Computed values

zircon-type VScO4 was studied in r2SCAN, where its heat capacity Cv at 50 K equals 13.2 J/(mol K), its heat capacity Cv at 100 K equals 45.6 J/(mol K), its heat capacity Cv at 200 K equals 88.2 J/(mol K), its heat capacity Cv at 298 K equals 109.2 J/(mol K), its heat capacity Cv at 600 K equals 135.6 J/(mol K) and its heat capacity Cv at 1000 K equals 144.0 J/(mol K).

WVB4 (Pmmm) (superlattice with 1/1 periodicity) was studied in PBEsol+DMFT, where its electronic specific heat coefficient equals 7.674 mJ/(mol K²).

Au2Nb (P6/mmm) was studied in r2SCAN, where its heat capacity Cv at 50 K equals 30.0 J/(mol K), its heat capacity Cv at 100 K equals 56.1 J/(mol K), its heat capacity Cv at 200 K equals 69.3 J/(mol K), its heat capacity Cv at 298 K equals 72.3 J/(mol K), its heat capacity Cv at 600 K equals 74.1 J/(mol K) and its heat capacity Cv at 1000 K equals 74.7 J/(mol K).

Within r2SCAN+rVV10, amorphous As13Se56Te31 (remark: a learned potential made the glass) is found to have a phonon entropy Sph (T = 300 K) of 5.58 k_B per atom and an energy of zero-point motion of 21.8 meV atom⁻¹.

Al5Ir2La (Immm) was studied in r2SCAN, where its formation energy relative to the convex hull equals 45 meV atom⁻¹, its cohesive energy equals 5.38 eV/atom, its Fermi-level density of states equals 0.42 per eV per atom, its Sommerfeld constant without mass enhancement equals 7.84 mJ/(mol K²), its volumetric mass density equals 7.37 g/cm³ and its formation energy per atom including spin-orbit coupling equals -0.854 eV/atom.

Within r2SCAN, Ti2V3Ni (R-3m) is found to have a formation energy relative to the convex hull of 18 meV atom⁻¹, a cohesive energy of 4.80 eV/atom, a Fermi-level density of states of 0.88 per eV per atom, a Sommerfeld constant without mass enhancement of 12.42 mJ/(mol K²) and a volumetric mass density of 6.04 g/cm³.

Within PBEsol+DMFT, Co2Te (Cmcm) is found to have an electronic specific heat coefficient of 29.892 mJ/(mol K²).

MnLiSb (P4/nmm) was studied in r2SCAN, where its vibrational contribution to the entropy at 50 K equals 12.0 J/(mol K), its vibrational contribution to the entropy at 100 K equals 34.8 J/(mol K), its vibrational contribution to the entropy at 200 K equals 73.2 J/(mol K), its vibrational contribution to the entropy at 298 K equals 100.2 J/(mol K), its vibrational contribution to the entropy at 600 K equals 150.3 J/(mol K) and its vibrational contribution to the entropy at 1000 K equals 188.1 J/(mol K).

Within r2SCAN+rVV10, CuC6H8O4·2H2O (P-1) is found to have a heat capacity Cv at 50 K of 42 J/(mol K), a heat capacity Cv at 100 K of 102 J/(mol K), a heat capacity Cv at 200 K of 178 J/(mol K), a heat capacity Cv at 298 K of 240 J/(mol K), a heat capacity Cv at 600 K of 385 J/(mol K) and a heat capacity Cv at 1000 K of 482 J/(mol K).

Within r2SCAN, Pd21Ge8 (I41/a) is found to have a formation energy relative to the convex hull of 0.0 meV atom⁻¹, a cohesive energy of 4.51 eV/atom, a Fermi-level density of states of 0.28 per eV per atom, a Sommerfeld constant without mass enhancement of 19.4 mJ/(mol K²) and a volumetric mass density of 10.76 g/cm³. In the lab, it shows a density of 10.92 g/cm³ (Pt8Al21 type).

PdNi3Y2As4 (P-4m2) was studied in r2SCAN, where its formation energy relative to the convex hull equals 58 meV atom⁻¹, its cohesive energy equals 4.63 eV/atom, its Fermi-level density of states equals 0.36 per eV per atom, its Sommerfeld constant without mass enhancement equals 8.5 mJ/(mol K²) and its volumetric mass density equals 7.62 g/cm³.

Within a learned potential, harmonic, on a structure that the potential relaxed and DFT didn't, ReTaB (Pmma) is found to have an upper-to-lower edge frequency ratio of the lowest phonon band gap (machine-learning potential, 1 if no gap) of 1.78, a zero-point energy from a machine-learned potential of 52.9 meV atom⁻¹ and a MLIP vibrational entropy S_vib at 298 K of 72.6 J/(mol K).

Within r2SCAN+rVV10, SnTiS3 (Pnma) is found to have a vibrational contribution to the entropy at 50 K of 22.0 J/(mol K), a vibrational contribution to the entropy at 100 K of 55.5 J/(mol K), a vibrational contribution to the entropy at 200 K of 115.5 J/(mol K), a vibrational contribution to the entropy at 298 K of 159.0 J/(mol K), a vibrational contribution to the entropy at 600 K of 242.0 J/(mol K) and a vibrational contribution to the entropy at 1000 K of 305.0 J/(mol K).

Within r2SCAN+U, CrAl3Zn2O8 (R-3m) is found to have a heat capacity Cv at 50 K of 15 J/(mol K), a heat capacity Cv at 100 K of 63 J/(mol K), a heat capacity Cv at 200 K of 169 J/(mol K), a heat capacity Cv at 298 K of 239 J/(mol K), a heat capacity Cv at 600 K of 315 J/(mol K) and a heat capacity Cv at 1000 K of 336 J/(mol K).

Within r2SCAN, AgSc4 (C2/m) is found to have a formation energy relative to the convex hull of 65 meV atom⁻¹, a cohesive energy of 3.85 eV/atom, a Fermi-level density of states of 1.06 per eV per atom, a Sommerfeld constant without mass enhancement of 12.45 mJ/(mol K²) and a volumetric mass density of 4.13 g/cm³.

Within r2SCAN, Pd5TiP (P4/mmm) is found to have a formation energy relative to the convex hull of 0.0 meV atom⁻¹, a cohesive energy of 4.70 eV/atom, a Fermi-level density of states of 0.49 per eV per atom, a Sommerfeld constant without mass enhancement of 8.05 mJ/(mol K²) and a volumetric mass density of 9.71 g/cm³.

Co3P (I-4) was studied in PBEsol+DMFT, where its electronic specific heat coefficient equals 40.76 mJ/(mol K²).

Within r2SCAN, half-Heusler SnPdZr is found to have a vibrational contribution to the entropy at 50 K of 9.0 J/(mol K), a vibrational contribution to the entropy at 100 K of 33.9 J/(mol K), a vibrational contribution to the entropy at 200 K of 75.6 J/(mol K), a vibrational contribution to the entropy at 298 K of 103.5 J/(mol K), a vibrational contribution to the entropy at 600 K of 154.5 J/(mol K) and a vibrational contribution to the entropy at 1000 K of 192.3 J/(mol K).

Within r2SCAN, Pt4TiY2Si3 (P-4m2) is found to have a formation energy relative to the convex hull of 59 meV atom⁻¹, a cohesive energy of 6.13 eV/atom, a Fermi-level density of states of 0.75 per eV per atom, a Sommerfeld constant without mass enhancement of 17.6 mJ/(mol K²), a volumetric mass density of 10.29 g/cm³ and a formation energy per atom including spin-orbit coupling of -1.164 eV/atom.

CoCu5 (P4/mmm) (+2.25% uniaxial strain along [001]) was studied in PBEsol+DMFT, where its electronic specific heat coefficient equals 36.000 mJ/(mol K²).

Within r2SCAN, YMgRh2Ge2 (P-3m1) is found to have a formation energy relative to the convex hull of 15 meV atom⁻¹, a cohesive energy of 4.91 eV/atom, a Fermi-level density of states of 0.42 per eV per atom, a Sommerfeld constant without mass enhancement of 5.94 mJ/(mol K²) and a volumetric mass density of 7.37 g/cm³.

AuNiSr4 (C2/c) was studied in r2SCAN, where its formation energy relative to the convex hull equals 113 meV atom⁻¹, its cohesive energy equals 2.74 eV/atom, its Fermi-level density of states equals 0.62 per eV per atom, its Sommerfeld constant without mass enhancement equals 8.76 mJ/(mol K²), its volumetric mass density equals 4.76 g/cm³ and its formation energy per atom including spin-orbit coupling equals -0.201 eV/atom.

Within Eliashberg theory (on r2SCAN's linear response, with PBEsol's spin-orbit correction), 1T-CoTe2 is found to have a γ (r2SCAN, with SOC correction if any) of 4.78 mJ/(mol K²), a Tc (anisotropic Eliashberg, r2SCAN, any SOC correction included) of 0.8 K, an electron-phonon coupling strength of 0.49, a Tc (isotropic Migdal–Eliashberg) of 0.7 K, a London magnetic penetration depth of the defect-free crystal (r2SCAN plus any SOC correction) of 58 nm and a ξ0 (clean limit, r2SCAN + any SOC correction) of 790 nm. In experiments on CoTe2 (Pnnm), the Sommerfeld coefficient is 12.45 mJ/(mol K²) (below 7 K, from the heat capacity, on a single crystal).

InScSe2 (R-3m) was studied in PBEsol, where its lowest q = 0 optical phonon frequency ν_opt (minus sign if imaginary) equals 54.05 1/cm, its average linear thermal expansion coefficient at 300 K equals 21.20 ×10⁻⁶ K⁻¹, its linear thermal expansivity normal to the c-axis at 300 K equals 13.22 ×10⁻⁶ K⁻¹, its linear thermal expansion coefficient parallel to the c axis at 300 K equals 37.17 ×10⁻⁶ K⁻¹, its Grüneisen γ(300 K) equals 1.807 and its constant-pressure heat capacity (Cp) at 300 K equals 99.48 J/(mol K).

Within r2SCAN, MgBiO3 (Pnma) is found to have a formation energy relative to the convex hull of 86 meV atom⁻¹, a cohesive energy of 4.27 eV/atom, a Fermi-level density of states of 0.24 per eV per atom, a Sommerfeld constant without mass enhancement of 2.90 mJ/(mol K²), a volumetric mass density of 7.86 g/cm³ and a formation energy per atom including spin-orbit coupling of -1.673 eV/atom.

Within r2SCAN, Ga3FeNb2 (P63/mmc) is found to have a formation energy relative to the convex hull of 0.0 meV atom⁻¹, a cohesive energy of 4.68 eV/atom, a Fermi-level density of states of 0.25 per eV per atom, a Sommerfeld constant without mass enhancement of 3.60 mJ/(mol K²) and a volumetric mass density of 8.43 g/cm³.

Within r2SCAN, CrHfSi (Pnma) is found to have a vibrational contribution to the entropy at 50 K of 6.0 J/(mol K), a vibrational contribution to the entropy at 100 K of 23.4 J/(mol K), a vibrational contribution to the entropy at 200 K of 57.3 J/(mol K), a vibrational contribution to the entropy at 298 K of 82.5 J/(mol K), a vibrational contribution to the entropy at 600 K of 131.7 J/(mol K) and a vibrational contribution to the entropy at 1000 K of 169.2 J/(mol K).

Within r2SCAN, La2B5 (P21/c) is found to have a formation energy relative to the convex hull of 14 meV atom⁻¹, a cohesive energy of 6.09 eV/atom, a Fermi-level density of states of 0.28 per eV per atom, a Sommerfeld constant without mass enhancement of 4.69 mJ/(mol K²) and a volumetric mass density of 5.49 g/cm³.

Within r2SCAN, Rh4Mn3Zr (Im-3m) is found to have a formation energy relative to the convex hull of 0.0 meV atom⁻¹, a cohesive energy of 5.27 eV/atom, a Fermi-level density of states of 0.45 per eV per atom, a Sommerfeld constant without mass enhancement of 8.56 mJ/(mol K²) and a volumetric mass density of 9.28 g/cm³.

KBiP2Se6 (P21) was studied in r2SCAN+rVV10, where its heat capacity Cv at 50 K equals 103 J/(mol K), its heat capacity Cv at 100 K equals 167 J/(mol K), its heat capacity Cv at 200 K equals 213 J/(mol K), its heat capacity Cv at 298 K equals 230 J/(mol K), its heat capacity Cv at 600 K equals 244 J/(mol K) and its heat capacity Cv at 1000 K equals 247 J/(mol K).

Within a learned potential, quasi-harmonic to first order, at constant pressure, without any electrons' part, on a structure that the potential relaxed and DFT didn't, CaNi2Ge2 (I4/mmm) is found to have a constant-pressure heat capacity at 300 K from a machine-learning potential of 119.5 J/(mol K).

IrCuSrO5 (C2/c) was studied in r2SCAN+U, where its formation energy relative to the convex hull equals 49 meV atom⁻¹, its Fermi-level density of states equals 0.04 per eV per atom, its Sommerfeld constant without mass enhancement equals 0.80 mJ/(mol K²), its volumetric mass density equals 6.91 g/cm³ and its formation energy per atom including spin-orbit coupling equals -1.460 eV/atom.